DFT results

Calculations on Ti2GaN MAX phase with r2SCAN meta-GGA yield a compression modulus of 172 GPa. In experiments on it, the bulk modulus is 189 GPa (hexagonal, fit to compression data up to about 50 GPa).
With r2SCAN meta-GGA, we obtain for SrBiTeO6 [P-31c] a fractional change in magnetic moment per fractional change in volume of -0.02 and an incompressibility K of 72.2 GPa.
With r2SCAN meta-GGA, we obtain for hcp Cd [P63/mmc] a theoretical Eg of 0.00 eV. Experiment gives it a band gap of 0 eV (a metal, no gap).
With DD-r2SCANH with spin-orbit coupling, we obtain for Cs3KRe2N6 [C2/m] a theoretical Eg of 3.18 eV.